LaRh (P63/mmc) / DFT (r2SCAN) / elastic tensor component C11 120 GPa / elastic tensor component C12 71.5 GPa / elastic tensor component C13 64.5 GPa / elastic tensor component C33 122 GPa / elastic tensor component C44 25.5 GPa
Ti3Mo3Ge2Si (P-62m) / DFT (r2SCAN) / elastic tensor component C11 303 GPa / elastic tensor component C12 154 GPa / elastic tensor component C13 121 GPa / elastic tensor component C33 273 GPa / elastic tensor component C44 85.8 GPa
V2Pt9In (P4/mmm) / DFT (r2SCAN) / elastic tensor component C11 343 GPa / elastic tensor component C12 194 GPa / elastic tensor component C13 189 GPa / elastic tensor component C33 334 GPa / elastic tensor component C44 102 GPa / elastic tensor component C66 122 GPa
ZrB (Pnma) / DFT (r2SCAN) / elastic tensor component C11 351 GPa / elastic tensor component C12 72.4 GPa / elastic tensor component C13 106 GPa / elastic tensor component C22 423 GPa / elastic tensor component C23 87.6 GPa / elastic tensor component C33 292 GPa
β′-AgZn (Pm-3m) / DFT (r2SCAN) / elastic tensor component C11 116 GPa / elastic tensor component C12 105 GPa / elastic tensor component C44 62.4 GPa; vs experimental value: C11 101.9 GPa (ultrasonic pulse-echo data of Matsuo 1980), C44 54.8 GPa (ultrasonic pulse-echo data of Matsuo 1980)
Y6ZnSe5 (C2/m) / DFT (r2SCAN) / elastic tensor component C11 131 GPa / elastic tensor component C12 37.6 GPa / elastic tensor component C13 52.4 GPa / elastic tensor component C22 131 GPa / elastic tensor component C23 52.2 GPa / elastic tensor component C33 115 GPa
LaGaOS2 (Pbcm) / DFT (r2SCAN) / elastic tensor component C11 163 GPa / elastic tensor component C12 52.2 GPa / elastic tensor component C13 56.6 GPa / elastic tensor component C22 133 GPa / elastic tensor component C23 51.9 GPa / elastic tensor component C33 150 GPa
AgAlP2S6 (Fdd2) / DFT (r2SCAN) / elastic tensor component C11 25.1 GPa / elastic tensor component C12 21.6 GPa / elastic tensor component C13 14.4 GPa / elastic tensor component C22 39.7 GPa / elastic tensor component C23 25.4 GPa / elastic tensor component C33 97.1 GPa
NiPt (P-1) / DFT (r2SCAN) / elastic tensor component C45 1.5 GPa / elastic tensor component C46 19.4 GPa / elastic tensor component C56 -1.3 GPa
Ca2MnIr3Ga4 (P-4m2) / DFT (r2SCAN) / elastic tensor component C11 131 GPa / elastic tensor component C12 85.8 GPa / elastic tensor component C13 107 GPa / elastic tensor component C33 172 GPa / elastic tensor component C44 37.0 GPa / elastic tensor component C66 43.5 GPa
La9Bi5O5 (P4/n) / r2SCAN+rVV10 / elastic tensor component C11 139 GPa / elastic tensor component C12 43.8 GPa / elastic tensor component C13 28.5 GPa / elastic tensor component C33 144 GPa / elastic tensor component C44 22.3 GPa / elastic tensor component C66 31.3 GPa
Ni7AsP2 (I4/mmm) / DFT (r2SCAN) (remark: elastically unstable) / elastic tensor component C11 308 GPa / elastic tensor component C12 136 GPa / elastic tensor component C13 161 GPa / elastic tensor component C33 272 GPa / elastic tensor component C44 93.1 GPa / elastic tensor component C66 -6.9 GPa
MnInAlSe4 (I-4) / r2SCAN+rVV10 / elastic tensor component C11 50.3 GPa / elastic tensor component C12 24.4 GPa / elastic tensor component C13 32.9 GPa / elastic tensor component C33 52.6 GPa / elastic tensor component C44 27.6 GPa / elastic tensor component C66 21.5 GPa
Zr3Rh (Cmcm) / DFT (r2SCAN) / elastic tensor component C44 35.4 GPa / elastic tensor component C55 49.8 GPa / elastic tensor component C66 36.7 GPa
Ba2MgV2Si4O14 (P1) / r2SCAN+U / elastic tensor component C24 -9.0 GPa / elastic tensor component C25 -3.7 GPa / elastic tensor component C26 6.5 GPa / elastic tensor component C34 0.0 GPa / elastic tensor component C35 -5.4 GPa / elastic tensor component C36 4.3 GPa
Ca3Ni7Zn2 (R-3m) / DFT (r2SCAN) / elastic tensor component C11 166 GPa / elastic tensor component C12 75.2 GPa / elastic tensor component C13 71.3 GPa / elastic tensor component C33 198 GPa / elastic tensor component C44 44.9 GPa / elastic tensor component C14 8.3 GPa